Computed values

r²SCAN run on alpha-cadmium diphosphide, point defect Sn_{P} (site 2 of 2), 1 in every 16 substituted finished: substitution energy = 1.42 eV
r²SCAN run on In5NiLa (space group P4/mmm, tetragonal) finished: resistivity times mean free path along worst axis = 17.6 ×10⁻¹⁶ Ω m²
r2SCAN shifted to the HSE06 gap run on ScAu3O6 (space group P-1, triclinic) finished: refractive index at long wavelengths = 2.39, electronic permittivity = 5.73, refractive index at 589 nm = 2.52, birefringence at long wavelengths = 0.515, birefringence at 589 nm = 0.594, onset of direct absorption at 1 per μm = 2.76 eV
r²SCAN run on Hf2V3Ru (space group R-3m) finished: plasma frequency = 3.23 eV, rms Fermi velocity = 2.91 ×10⁵ m/s, resistivity times mean free path = 15.5 ×10⁻¹⁶ Ω m², lowest plasma frequency = 3.04 eV, highest plasma frequency = 3.60 eV, resistivity times mean free path along best axis = 12.5 ×10⁻¹⁶ Ω m²
r²SCAN run on beryllium diiodide (BeI2) (space group Fdd2, orthorhombic) finished: formation energy = -0.66 eV per atom [lab value: BeI2 (phase not stated): formation enthalpy = -192.5 kJ/mol (298.15 K)]
r2SCAN+U run on AcPuO6H2 (space group P-1, triclinic) finished: field gradient Vzz (Ac) = 31.0 ×10²¹ V/m², field gradient's asymmetry (Ac) = 0.63, field gradient Vzz (H) = 3.67 ×10²¹ V/m², field gradient's asymmetry (H) = 0.04, quadrupole coupling size (H) = 0.254 MHz, highest NQR line (H) = 0.193 MHz
r2SCAN+rVV10 run on ZrGeTeSe3 (space group Cmc21, orthorhombic) finished: bulk over shear modulus = 1.56, longitudinal sound speed = 3.05 km/s, transverse sound speed = 1.79 km/s, mean sound speed = 1.99 km/s, Debye temperature = 197 K, minimum lattice thermal conductivity = 0.41 W/(m K)
sX-LDA run on CuLaSeTe (space group R-3m, rhombohedral) finished: calculated smallest direct gap = 1.507 eV
HSE run on (100) PtSm2BaO5 surface (space group P4/mbm, tetragonal), outermost layer Sm, subsurface 2 O, from the bulk band edges (remark: 4f levels left out) finished: surface ionization energy = 4.22 eV
r2SCAN+rVV10 run on Bi7Te (space group P-3m1, trigonal) finished: bulk modulus = 36 GPa
r²SCAN run on Cu4Rh2Sr (space group I4/mmm, tetragonal) finished: elastic constant (C11) = 173 GPa, elastic constant (C12) = 111 GPa, elastic constant (C13) = 88.1 GPa, elastic constant (C33) = 240 GPa, elastic constant (C44) = 41.6 GPa, elastic constant (C66) = 66.2 GPa
r2SCAN+rVV10 run on mercury(I) nitrite (HgNO2) (space group P21/c, monoclinic) finished: mean on site force constant (Hg) = 119 N/m, mean on site force constant (N) = 599 N/m, mean on site force constant (O) = 355 N/m
r2SCAN+U run on VAlLa2O6 (space group P21/c, monoclinic) finished: electron density of states mass = 4.3 m_e, effective density of conduction states at 300 K = 2.3e+20 per cm³, distance to the next conduction band of its spin = 1.04 eV, hole mass = 17 m_e, hole density of states mass = 9.1 m_e, effective density of valence states at 300 K = 6.9e+20 per cm³
LDA run on InCuPt2 (space group I4/mmm, tetragonal) finished: density of states within about 0.2 eV of the Fermi level = 0.279 states/eV per atom, mean Fermi velocity = 9.589 10⁵ m/s
r²SCAN run on PbFCl-type NdSF (remark: without LO-TO splitting) finished: highest zone-center phonon frequency = 353 cm⁻¹
r²SCAN run on NaOH (space group Pbcm) finished: volume = 9.5 Å³ per atom [lab value: NaOH (P21/m): volume = 10.98 Å³/atom (diffraction)]